Simulation summary

Within DFT (PBEsol), InBPSb (#160) (-1.5% biaxial strain in the (0001) plane) is found to have a lattice parameter a of 3.841 angstrom, a lattice constant c of 19.69 angstrom, a ρ_calc of 5.513 g/cm3, a ⟨dNN⟩ of 2.175 angstrom, a minimum distance from P to its nearest neighbors of 1.948 angstrom and a maximum first-shell P–neighbour separation r_max of 1.948 angstrom.

TaAlB₄ (tantalum aluminum boride) (#191) was studied in DFT (r2SCAN), where its formation energy from the elements equals -0.38 eV/atom.

Within DFT (PBEsol), Li3BiS3 (R3c) is found to have a total (electronic + ionic) dielectric constant of 12.6.

4H-Ag was studied in PET-OMat-S (machine-learned potential), where its elastic tensor component C44 equals 23.40 GPa, its VRH Poisson's ratio equals 0.367, its speed of sound (longitudinal, polycrystalline) equals 3.486 km s⁻¹, its polycrystalline transverse sound velocity equals 1.596 km s⁻¹ and its Debye temperature derived from elastic moduli equals 205.0 K. When Ag (Fm-3m) is measured, the longitudinal speed of sound is 3.65 km/s (polycrystal, 295 K) and the transverse speed of sound is 1.61 km/s (polycrystal, 295 K). When Ag (fcc, Fm-3m) is measured, the Poisson's ratio is 0.37 (298 K). When Ag (phase not stated) is measured, the Debye temperature is 215 K (35 to 873 K, calorimetric, fit over the temperature range).

Within DFT (PBE), TiTaRuAl intermetallic (#99) is found to have a volume per atom of 16.2 Å³/atom.

Hg5Se2Te3 (R3m) (+3% biaxial strain in the (001) plane) was studied in DFT (r2SCAN), where its strain energy per atom equals 13.35 meV/atom and its average in-plane stress (σxx + σyy)/2 (tensile > 0) equals 2.032 GPa.

Within PET-OMAD, anharmonic (SCPH) (on a structure that the potential relaxed and DFT didn't), CsN3 (I4/mcm) (temperature: 300) is found to have a lowest static phonon frequency in the supercell at room temperature (SCPH, machine-learned potential) of 23 cm-1, a SCPH static frequency of the lowest cell-doubling phonon at room temperature with an MLIP of 27 cm-1, an anharmonicity measure σ^A at room temperature (SCPH, MLIP) of 0.32, a MLIP-based SCPH lattice vibrational free energy at room temperature of 27.2 meV/atom and a dynamical stabilization temperature (SCPH, machine-learned potential) of 0.0 K.

Within DFT (PBEsol), Mg3NbN (P-3m1) is found to have a ρ_calc of 3.55 g/cm3 and a total density of states (TDOS) at EF of 0.41 per eV per atom.